Simulation summary

TlZnPdF6 (space group Imma) | r²SCAN shifted to the HSE06 gap | refractive index extrapolated to infinite wavelength 1.79 | clamped-ion dielectric permittivity ε(∞) 3.19 | real part of the complex refractive index at 589 nm 1.88 | double refraction at long wavelengths 0.184 | birefringence value (Δn) at λ = 589 nm 0.329 | direct optical absorption onset E_onset at 1 μm⁻¹ 3.17 eV
RhPSe (space group P213), conduction-band electrons | r²SCAN with spin–orbit coupling (remark: The undoped crystal's own electrons and holes change the coefficient by 10 μV/K or more up to 10¹⁸ per cm³ at 900 K, and the second set's often at heavier doping and lower temperature too. Those values hang on the gap, and on giving electrons and holes the same relaxation time. r2SCAN usually makes a gap too narrow. HSE06 gives these bands a gap of 1.79 eV) | Seebeck coefficient at 900 K and a carrier concentration of 1e+18 cm⁻³ -715 uV/K | Seebeck coefficient at 900 K and a carrier concentration of 1e+19 cm⁻³ -652 uV/K | Seebeck coefficient at 900 K and a carrier concentration of 1e+20 cm⁻³ -455 uV/K | Seebeck coefficient at 900 K and a carrier concentration of 1e+21 cm⁻³ -258 uV/K
sulvanite-type Cu3TaSe4 (space group P-43m), at 300 K | r2SCAN meta-GGA | 100 × F_cubic/F_harmonic at classical thermal displacements 19 | Γ_4ph as a percentage of Γ_total for heat-carrying phonons 10 | percent of lattice heat conduction due to interband phonon tunneling 2
HoMnO3 (space group P63cm) | HSE06 hybrid DFT (remark: 4f levels left out) | calculated minimum direct energy gap 2.66 eV [experiment: optical gap = 1.35 eV (powder, absorption edge)]
lanthanum copper selenide (La6CuSe5) (space group C2/m), (010) face, d_slab = 12.7 Å | HSE06 hybrid DFT (remark: doubtful: it includes the strain energy of another functional's geometry) | surface formation energy 0.85 J/m^2
Rb2NaReO4 (space group I-4) | r²SCAN shifted to the HSE06 gap | refractive index extrapolated to infinite wavelength 1.85 | clamped-ion dielectric permittivity ε(∞) 3.41 | real part of the complex refractive index at 589 nm 1.90 | double refraction at long wavelengths 0.081 | birefringence value (Δn) at λ = 589 nm 0.080 | νd 17
Zr3Al intermetallic (space group I4/mmm) | r2SCAN meta-GGA | CIELAB lightness 80 | CIE 1976 a* coordinate -3 | CIELAB yellow-blue coordinate b* 1 | CIELAB chroma C* 3
Mn2CoGa intermetallic (space group F-43m), +2.4% equibiaxial strain in (111) | r2SCAN meta-GGA | lowest ω_opt(Γ) (< 0 if imaginary) 142.6 cm⁻¹
Ge2Si5 (space group R3m) | DFT (PBEsol) | mh* (harmonic average over directions) 0.185 m_0
Rb2CdP2Se6 (space group P21/c) | r²SCAN+rVV10 | incompressibility 21 GPa
palladium ruthenium fluoride (PdRuF6) (space group P-31c) | r2SCAN meta-GGA | Ru-site Vzz 19.2 ×10²¹ V/m² | quadrupole asymmetry parameter for ruthenium 0.70 | magnitude of e²qQ/h at the Ru site 214 MHz | highest-frequency Ru NQR line 59.4 MHz | F-site Vzz 15.5 ×10²¹ V/m² | quadrupole asymmetry parameter for fluorine 0.34
barium digermanate (space group Cmce), missing germanium atom (v(Ge)), at (0, -0.0, 0.36), Wyckoff 8f, defect E_form minimized over allowed chemical potentials | r²SCAN with HSE06 band edges | formation energy in the +2 charge state with the Fermi level at the valence band maximum 2.06 eV | formation energy in the +1 charge state with the Fermi level at the valence band maximum 3.03 eV | formation energy in the 0 charge state with the Fermi level at the valence band maximum 4.70 eV | formation energy in the -1 charge state with the Fermi level at the valence band maximum 6.95 eV | formation energy in the -2 charge state with the Fermi level at the valence band maximum 9.35 eV | formation energy in the -3 charge state with the Fermi level at the valence band maximum 11.92 eV
Cs2TlAs3P4 (space group Pnma) | r²SCAN+rVV10 | maximum M2 (longitudinal acoustic mode) 695.57 10⁻¹⁵ s³/kg | Brillouin figure (n⁷p²/ρv)_max 5447.1 10⁻⁹ m² s/kg | pressure derivative of the average refractive index (dn/dP) 119.51 10⁻³ per GPa | maximum stress-optic constant C 144.8 per TPa
C4H5AsO4S (space group P-1) | DFT-LDA | calculated min. direct gap 2.527 eV
melt-quenched amorphous HfLaZrOxNy (Hf:La:Zr = 40:36:24, O:N = 75:25) | r²SCAN+rVV10 (remark: a learned potential made the glass) | average Z*(Hf) 4.66 e | average Z*(La) 4.27 e | average Z*(N) -3.22 e | average Z*(O) -2.66 e | average Z*(Zr) 4.75 e
CdZn2Te3 (space group Cc), at 300 K | r²SCAN+rVV10 | ω at 50% κph accumulation (100 nm grains) 39 cm⁻¹ | ω at 90% κph accumulation (100 nm grains) 94 cm⁻¹